Compound	Space group	System	Theory	Remark	Result	measured
TiTaMo intermetallic	C2/m, No. 12	-	r2SCAN meta-GGA	-	ρλ along the worst axis 14.1 ×10⁻¹⁶ Ω m²	-
Sr(VO)2(PO4)2·4H2O	Cc, No. 9	-	r2SCAN+U	-	average Sr Bader charge 1.72 e; average V Bader charge 2.19 e; average H Bader charge 0.64 e; average P Bader charge 3.88 e; average O Bader charge -1.35 e	-
BaAl2Si3O4N4	Cmc2_1, No. 36	electron carriers	HSE06 + SOC	-	thermoelectric power (TEP) at 300 K with doping of 1e+18 per cubic centimetre -419 μV K⁻¹; thermoelectric power (TEP) at 300 K with doping of 1e+19 per cubic centimetre -227 μV K⁻¹; thermoelectric power (TEP) at 300 K with doping of 1e+20 per cubic centimetre -76 μV K⁻¹	-
AuCu3-type YSn3	Pm-3m, No. 221	-	r2SCAN meta-GGA	-	formation energy per atom -0.4 eV/atom	formation enthalpy -209.2 kJ/mol (calorimetry)
cubic Li2S(110)/tetragonal CuGaSe2(110) interface	-	-	r2SCAN+rVV10	-	work of separation 1.07 J/m²; minimum interfacial distance 2.31 Å; interfacial dipole energy -1.31 eV	-
AuCuIn4 intermetallic	P4/mmm, No. 123	-	r2SCAN meta-GGA	-	average volume per atom 22 Å^3/atom	-
Cu3PS4	I-42m, No. 121	-	r2SCAN meta-GGA	signs depend on the cell's orientation	r41^el 1.09 pm/V; r63^el 1.12 pm/V	-
calcium copper gold germanide (Ca2Cu4AuGe3)	P-4m2, No. 115	-	r2SCAN meta-GGA	-	Ca-site Vzz 0.68 ×10²¹ V/m²; quadrupole asymmetry parameter for calcium 0.08; modulus of the calcium nuclear quadrupole coupling e²Qq/h 0.673 MHz; max. NQR freq. (Ca) 0.144 MHz	-
ZrRh2	C2/m	-	r2SCAN meta-GGA	-	imaginary dielectric function ε2 (interband only) at 0.5 eV 83; imaginary dielectric function ε2 (interband only) at 0.75 eV 45; imaginary dielectric function ε2 (interband only) at 1 eV 33; imaginary dielectric function ε2 (interband only) at 1.25 eV 30; imaginary dielectric function ε2 (interband only) at 1.5 eV 28; imaginary dielectric function ε2 (interband only) at 2 eV 24	-
Ag6AuSn	Pmm2	-	r2SCAN meta-GGA	-	average QTAIM atomic volume of Ag 17.3 Å3; average QTAIM atomic volume of Au 20.5 Å3; average QTAIM atomic volume of Sn 19.9 Å3	-
indium gallium aluminum nitride (InGaAl2N4)	P-42m, No. 111	biaxially strained by +2.4% in the (110) plane, cell otherwise fixed	DFT (PBEsol)	-	computed electronic band gap 1.5 eV	-
VGeS4	I4_1md, No. 109	-	DFT-LDA	doubtful: it includes the strain energy of another functional's geometry	formation energy per atom -0.5 eV/atom	-
HfO2	Pca21	Sc on Hf's site next to Sr on Hf's site	r2SCAN meta-GGA	-	acceptor ionization energy (1−/0) 0.19 eV; (3−/1−) thermodynamic transition level above the valence band edge 0.78 eV	-
ScMg5Ag4 intermetallic	P4/mmm, No. 123	-	r2SCAN meta-GGA	-	site-projected magnetic moment of Sc 0.35 μ_B	-
paracostibite (CoSbS)	-	Sb vacancy	r2SCAN with HSE06 band edges	further charges may be stable	(1−/1+) thermodynamic transition level above the valence band edge 0.17 eV; (1−/1+) thermodynamic transition level below the conduction band edge 0.83 eV; (2−/1−) thermodynamic transition level above the valence band edge 0.54 eV; (2−/1−) thermodynamic transition level below the conduction band edge 0.46 eV	-
Zr4VCN4	I4mm, No. 107	-	DFT (PBEsol)	-	C13 108.1 GPa; C33 549.0 GPa; C44 129.6 GPa; largest atomic spin magnetic moment 0.282 μ_B; ν (Hill average) 0.240; polycrystalline P-wave velocity 8.121 km/s	-